DFT results

Q: What does GGA-PBE give for ordered GaSb0.75As0.25 in #215?
A: The average volume per atom is 28.4 Å3/atom.

Q: What does GGA-PBE give for Pd2MgLiSb2 in #115?
A: The average volume per atom is 20.7 Å3/atom.

Task: estimate the r²SCAN result for L21 InAg2Sm.
Answer: average volume per atom 21.7 Å3/atom
Experimentally, it has a volume of 21.45 Å³/atom (diffraction).

Task: estimate the r²SCAN result for RhMnH3 in #167.
Answer: average volume per atom 8.0 Å3/atom